Compound; Symmetry; System; Theory; Result; measured
CaSc2TiO6; R3; -; r2SCAN meta-GGA; "electron effective mass in the ab plane 9.8 m_0; conduction-band effective mass along c 13 m_0"; -
Nb2RhZr2; I4/mmm, #139; -; r2SCAN meta-GGA; "volume-normalised absorption cross-section of a small spherical particle in water over 400–700 nm 13 μm²/μm³; volume-normalised absorption cross-section of a small spherical particle in water over 700–1350 nm 3.6 μm²/μm³"; -
La4PtSn3; Pmm2, #25; -; r2SCAN meta-GGA; "mean Bader atomic volume of lanthanum 25.6 Å^3; mean Bader atomic volume of platinum 34.1 Å^3; mean Bader atomic volume of tin 36.4 Å^3"; -
AsCaS3; P2_1/c, #14; -; r2SCAN meta-GGA; "energy above the convex hull 53 meV per atom; cohesion energy 3.78 eV/atom; density 2.98 g/cm³"; -
AuGaBr5; C2/c; -; r²SCAN+rVV10; "Au-5d N(E_F) per eV per Au atom 0.11; Ga-4s N(E_F) per eV per Ga atom 0.00; Ga-4p N(E_F) per eV per Ga atom 0.002; Br-4p N(E_F) per eV per Br atom 0.045"; -
Pm-3m CoAl(110) on Ia-3 Sc2O3(110); -; -; r²SCAN+rVV10; "closest atomic contact across the interface 1.89 Å; interfacial dipole 2.40 eV"; -
Cu2Se4W; I-42m, #121; at 300 K; r²SCAN+rVV10; "lattice thermal conductivity along the a axis within a single 100 nm grain 4.1 W m⁻¹ K⁻¹; phonon thermal conductivity in the b direction inside one 100 nm grain 4.1 W m⁻¹ K⁻¹; lattice contribution to the thermal conductivity along c within one grain of size 100 nm 0.68 W m⁻¹ K⁻¹"; -
ordered In0.2Ga0.8P; Imm2, #44; -; r2SCAN meta-GGA; heat of formation -0.48 eV/atom; -
Si4Ti5; Pnma, #62; -; r2SCAN meta-GGA; "elastic stiffness C11 307 GPa; elastic stiffness C12 73.1 GPa; elastic stiffness C13 77.0 GPa; elastic stiffness C22 286 GPa; elastic stiffness C23 85.7 GPa; elastic stiffness C33 287 GPa"; -
CoFe2; P-3m1, #164; -; r2SCAN meta-GGA; "fractional change in magnetic moment per fractional change in volume 0.45; bulk modulus 193 GPa"; -
NaO6PdTe; P-31c, #163; -; r2SCAN meta-GGA; "mean Bader effective charge Q_B of Na 0.90 e; mean Bader effective charge Q_B of Pd 1.62 e; mean Bader effective charge Q_B of Te 3.36 e; mean Bader effective charge Q_B of O -0.98 e"; -
KH5; Imm2; -; r2SCAN meta-GGA; "energy above the convex hull 47 meV per atom; cohesion energy 2.14 eV/atom; density 1.04 g/cm³"; -
Co3Ga2Y; P6/mmm, #191; -; r2SCAN meta-GGA; "percent a-axis strain at 1% volumetric strain 0.33; per cent change in c-axis length for a unit-cell volume change of 1 per cent 0.35"; -
KBi2; Fd-3m; -; r²SCAN+rVV10; "maximum phonon frequency 109 cm⁻¹; ⟨ω_ph⟩ 68 cm⁻¹; equivalent Debye temperature for the first phonon frequency moment 131 K; largest frequency gap in the phonon band structure 0 cm⁻¹; zero-point energy 12.7 meV per atom; gravimetric heat capacity at constant volume (298 K) 0.162 J g⁻¹ K⁻¹"; Debye temperature = 123.4 K (single crystal, calorimetric, low-temperature specific heat)
C28H34CuN4O6; P-1, #2; -; r²SCAN+rVV10 shifted to the HSE06 gap; "direct optical absorption onset E_onset at 1 μm⁻¹ 4.54 eV; computed onset energy in excess of the band gap E_g 0.64 eV; direct optical absorption onset E_onset at 10 μm⁻¹ 5.63 eV; α at 589 nm (direct transitions only) 0.00 per μm; maximum theoretical PV efficiency for a 0.5-micrometer-thick absorber (direct absorption only) 0.0 %"; -
C2H4F2O6Pb2S2; C2/c, #15; -; r²SCAN+rVV10; "electron density-of-states effective mass 6.2 m_0; effective DOS N_c (T = 300 K) 3.9e+20 cm^-3; CB1–CB2 separation 0.00 eV; m_h 2.9 m_0; hole density-of-states effective mass 4.2 m_0; N_v at 300 K 2.1e+20 cm^-3"; -